- BiSeBr [Pnma]: HSE06+D3 computed E_g (direct) 2.35 eV, computed band gap with SOC 1.45 eV, ρ 7.27 g/cm3, E_hull (compound itself excluded from the hull) -21 meV atom⁻¹; vs measured: optical gap 1.54 eV (light polarised E perpendicular to c), density 6.94 g/cm³ (298 K, X-ray); BiSeBr (Pnma): smallest direct gap 1.54 eV (film, room-temperature photoluminescence peak)
- tetragonal CaAl₃Ge [#107]: r2SCAN ρ 3.13 g/cm3, E_hull (compound itself excluded from the hull) 90 meV atom⁻¹, cohesive energy (E_coh) 3.61 eV/atom, total density of states (TDOS) at E_F 0.47 per eV per atom
- RbLi3SiO4 [P-1]: r2SCAN ρ 3.08 g/cm3, E_hull (compound itself excluded from the hull) 48 meV atom⁻¹, cohesive energy (E_coh) 4.82 eV/atom
- Dy3Si2O6Cl5 [C2/m]: r2SCAN+rVV10 volume 19.0 Å^3/atom